{"formula": "CuPt-ordered InAlP₂", "sg": "R3m", "xc": "r²SCAN", "volume per atom [Å³/atom]": 23.0}
{"formula": "C14 YOs₂", "xc": "GGA-PBEsol", "volume per atom [Å³/atom]": 17.5}
{"formula": "tetragonal La₃Ni₂N₆", "sg": "I4/mmm", "xc": "GGA-PBEsol", "volume per atom [Å³/atom]": 12.9}
{"formula": "perovskite KMgF₃", "sg": "Pm-3m", "xc": "r2SCAN+D3", "volume per atom [Å³/atom]": 12.4, "experiment": "volume 12.70 Å³/atom (diffraction)"}
{"formula": "triclinic Ca₂FeAl₂Si₄BO₁₆", "sg": "P-1", "xc": "r2SCAN+U", "volume per atom [Å³/atom]": 10.8}
{"formula": "triclinic In₆SnO₇(OH)₇", "sg": "P1", "xc": "r²SCAN", "volume per atom [Å³/atom]": 10.2}
{"formula": "orthorhombic Mo₃Sb₂O₁₂", "sg": "Pbcn", "xc": "r²SCAN", "volume per atom [Å³/atom]": 17.8}
{"formula": "Cs3Sb2I9", "sg": "P-3m1", "xc": "vdW-DF3-opt2", "volume per atom [Å³/atom]": 44.6, "experiment": "volume 45.73 Å³/atom (diffraction)"}